Calculated properties

According to PET-OMAD-S (machine-learned potential), cubic Na₂S has a mean coefficient of linear thermal expansion at room temperature of 32.09 10⁻⁶/K, a thermodynamic Grüneisen parameter γth at room temperature of 1.606, a constant-pressure heat capacity (Cp) at room temperature of 73.98 J/(mol K) and an entropy (298.15 K) of 97.56 J/(mol K). When Na2S (Fm-3m) is measured, the heat capacity is 82.89 J/(mol K) and the standard entropy is 98 J/(mol K) (298 K).
At the PBEsol, quasi-harmonic to first order, at constant pressure, with the electrons' part, if any level, Au₂BaSi₂ (I4/mmm) shows an isobaric heat capacity Cp at room temperature (PBEsol) of 124.0 J/(mol K).
At the PET-OMAD-S (machine-learned potential) level, In2PAs (P3m1) shows a wavenumber of the lowest-lying optical phonon at the Brillouin zone centre (negative if imaginary) of 45.82 cm^-1, a mean coefficient of linear thermal expansion at room temperature of 5.304 10⁻⁶/K, a basal-plane linear expansion coefficient α⊥ at room temperature of 4.555 10⁻⁶/K, a c-axis coefficient of thermal expansion (CTE) at room temperature of 6.802 10⁻⁶/K, a thermodynamic Grüneisen parameter γth at room temperature of 0.651 and a constant-pressure heat capacity (Cp) at room temperature of 93.32 J/(mol K).
According to PET-MAD, harmonic, at constant volume, on a structure that the potential relaxed and DFT didn't, chalcopyrite SnCdP₂ (I4̄2d) has a constant-volume heat capacity CV at 298 K (MLIP, harmonic approximation) of 91.2 J/(mol K).
According to PBEsol, zinc-blende ZnS (F4̄3m) (at 10 GPa) has a thermodynamic Grüneisen parameter γth at room temperature of 0.287, a constant-pressure heat capacity (Cp) at room temperature of 43.58 J/(mol K) and an entropy (298.15 K) of 56.22 J/(mol K). In experiments on ZnS (sphalerite, F-43m) at ambient pressure, the heat capacity is 11 cal/(mol K) (298 K) and the standard entropy is 57.7 J/(mol K) (298.15 K). In experiments on ZnS (zincblende, F-43m) at ambient pressure, the Grüneisen parameter is -0.14 (low-temperature limit, from thermal expansion).
At the PET-OMAD-S (machine-learned potential) level, Ta2Co (I4/mcm) shows a wavenumber of the lowest-lying optical phonon at the Brillouin zone centre (negative if imaginary) of 96.07 cm^-1, a mean coefficient of linear thermal expansion at room temperature of 7.929 10⁻⁶/K, a thermodynamic Grüneisen parameter γth at room temperature of 1.875, a constant-pressure heat capacity (Cp) at room temperature of 72.36 J/(mol K) and an entropy (298.15 K) of 107.76 J/(mol K).
According to PET-MAD, quasi-harmonic to first order, at constant pressure (on a structure that the potential relaxed and DFT didn't), PtLa (Pnma) has a MLIP-predicted specific heat at constant pressure at room temperature of 50.2 J/(mol K).
According to PBEsol, antiperovskite Sr₃NBi has a mean coefficient of linear thermal expansion at room temperature of 13.55 10⁻⁶/K, a thermodynamic Grüneisen parameter γth at room temperature of 1.374, a constant-pressure heat capacity (Cp) at room temperature of 120.20 J/(mol K) and an entropy (298.15 K) of 201.85 J/(mol K).
According to PET-OMAD-S (machine-learned potential), AlRu (P6₃/mmc) has an entropy (298.15 K) of 56.66 J/(mol K).
According to PET-OMAD-S (machine-learned potential), GaAl₃Sb₄ (P4̄3m) has a mean coefficient of linear thermal expansion at room temperature of 4.161 10⁻⁶/K, a thermodynamic Grüneisen parameter γth at room temperature of 0.468, a constant-pressure heat capacity (Cp) at room temperature of 184.40 J/(mol K) and an entropy (298.15 K) of 273.68 J/(mol K).
According to PET-OMAD-S (machine-learned potential), Zr2Fe (I4/mcm) has a wavenumber of the lowest-lying optical phonon at the Brillouin zone centre (negative if imaginary) of 95.92 cm^-1, a mean coefficient of linear thermal expansion at room temperature of 7.380 10⁻⁶/K, a thermodynamic Grüneisen parameter γth at room temperature of 1.160, a constant-pressure heat capacity (Cp) at room temperature of 72.45 J/(mol K) and an entropy (298.15 K) of 110.55 J/(mol K).
According to PET-OMAD-S (machine-learned potential), Hf₄CN₃ (Pm3̄m) has a mean coefficient of linear thermal expansion at room temperature of 6.150 10⁻⁶/K, a thermodynamic Grüneisen parameter γth at room temperature of 1.729, a constant-pressure heat capacity (Cp) at room temperature of 156.24 J/(mol K) and an entropy (298.15 K) of 170.48 J/(mol K).
At the PET-OMAD-S (machine-learned potential) level, wurtzite InP (P6₃mc) shows an entropy (298.15 K) of 65.10 J/(mol K). When InP (F-43m) is measured, the standard entropy is 59.8 J/(mol K) (298.15 K, evaluated compilation).
According to r2SCAN, harmonic, at constant volume, Pb₂Hg₂Ba (I4/mmm) (element: Ba) has a CV(298 K) from r2SCAN harmonic phonons of 123.5 J/(mol K).
At the harmonic phonons (r2SCAN+U, with PBEsol+U's Born charges) level, AlCo₂LiO₄ (Pmn2₁) shows an average phonon frequency (r2SCAN+U) of 394 cm^-1, a phonon ω_max (r2SCAN+U) of 825 cm^-1, a vibrational zero-point energy at the r2SCAN+U level of 73.3 meV atom⁻¹, a harmonic lattice specific heat at T = 298 K at the r²SCAN+U level of 145.6 J/(mol K), a mean lithium vibration frequency ⟨ω⟩ at the r²SCAN+U level of 410 cm^-1 and a 1D u_rms(Li) at 298 K (r2SCAN+U) of 0.105 Å.
According to PET-MAD, harmonic, on a structure that the potential relaxed and DFT didn't, CuS (R-3m) has an edge ratio ν_high/ν_low of the lowest-lying vibrational band gap predicted by an ML potential (1 for a gapless spectrum) of 1.05, a zero-point vibrational energy (ZPVE) from a machine-learning interatomic potential of 36.7 meV atom⁻¹ and a vibrational contribution to the entropy at T = 298 K (ML potential) of 66.4 J/(mol K). Measurements on CuS (P63/mmc) find a standard entropy of 66.6 J/(mol K) (298 K).
According to self-consistent phonons (a learned potential corrected by r2SCAN, on DFT's structure as the potential relaxed it when warm), Ga4SbAs2P (I-42m) (temperature: 300) has a SCPH lattice vibrational free energy at room temperature (r2SCAN-corrected machine-learned force field) of -16.0 meV atom⁻¹, a lattice vibrational entropy at room temperature (SCPH, ML force field corrected to r2SCAN) of 256.8 J/(mol K) and a dynamical stabilization temperature (SCPH, r2SCAN-corrected potential) of 0.0 K.
According to a learned potential, quasi-harmonic to first order, at constant pressure, on a structure that the potential relaxed and DFT didn't, CdHg₃Zr₅ (I4mm) has a MLIP-predicted specific heat at constant pressure at room temperature of 221.4 J/(mol K).
According to PET-OMAD-S (machine-learned potential), ZnCdSe₂ (R3m) has a wavenumber of the lowest-lying optical phonon at the Brillouin zone centre (negative if imaginary) of 42.45 cm^-1, a mean coefficient of linear thermal expansion at room temperature of 6.081 10⁻⁶/K, a thermodynamic Grüneisen parameter γth at room temperature of 0.638, a constant-pressure heat capacity (Cp) at room temperature of 95.92 J/(mol K) and an entropy (298.15 K) of 158.36 J/(mol K).
At the r2SCAN+rVV10, harmonic level, PbSrF₄ (P4/mmm) shows a band-edge frequency ratio f_upper/f_lower of the first phononic bandgap calculated with r2SCAN (1 if no gap exists) of 1, a zero-point vibrational energy (ZPVE) from the r2SCAN meta-GGA of 35.3 meV atom⁻¹, a vibrational entropy S_vib at 298 K (r2SCAN) of 187.2 J/(mol K) and a CV(298 K) from r2SCAN harmonic phonons of 138.0 J/(mol K).
According to PET-OMAD-S (machine-learned potential), CSiGe₂ (P4̄m2) has a wavenumber of the lowest-lying optical phonon at the Brillouin zone centre (negative if imaginary) of 135.1 cm^-1, a mean coefficient of linear thermal expansion at room temperature of 5.050 10⁻⁶/K, a thermodynamic Grüneisen parameter γth at room temperature of 0.824, a constant-pressure heat capacity (Cp) at room temperature of 79.64 J/(mol K) and an entropy (298.15 K) of 84.60 J/(mol K).
According to PBEsol, Ca₂As (I4/mmm) has a wavenumber of the lowest-lying optical phonon at the Brillouin zone centre (negative if imaginary) of 91.55 cm^-1, a mean coefficient of linear thermal expansion at room temperature of 19.15 10⁻⁶/K, a basal-plane linear expansion coefficient α⊥ at room temperature of 23.05 10⁻⁶/K, a c-axis coefficient of thermal expansion (CTE) at room temperature of 11.34 10⁻⁶/K, a thermodynamic Grüneisen parameter γth at room temperature of 1.605 and a constant-pressure heat capacity (Cp) at room temperature of 73.65 J/(mol K).
At the PET-OMAD-S (machine-learned potential) level, RhCu (P4/mmm) shows a mean coefficient of linear thermal expansion at room temperature of 15.14 10⁻⁶/K, a thermodynamic Grüneisen parameter γth at room temperature of 3.150, a constant-pressure heat capacity (Cp) at room temperature of 49.12 J/(mol K) and an entropy (298.15 K) of 65.40 J/(mol K).
According to PBEsol, CdTe has a mean coefficient of linear thermal expansion at room temperature of 5.445 10⁻⁶/K, a thermodynamic Grüneisen parameter γth at room temperature of 0.576, a constant-pressure heat capacity (Cp) at room temperature of 48.84 J/(mol K) and an entropy (298.15 K) of 94.88 J/(mol K). In the lab, CdTe (F-43m) shows a linear thermal expansion coefficient of 4.67 10⁻⁶/K (zincblende), a Grüneisen parameter of -0.85 (zincblende, low-temperature limit, from thermal expansion), a heat capacity of 50.64 J/(mol K) (zincblende) and a standard entropy of 100.4 J/(mol K) (298 K).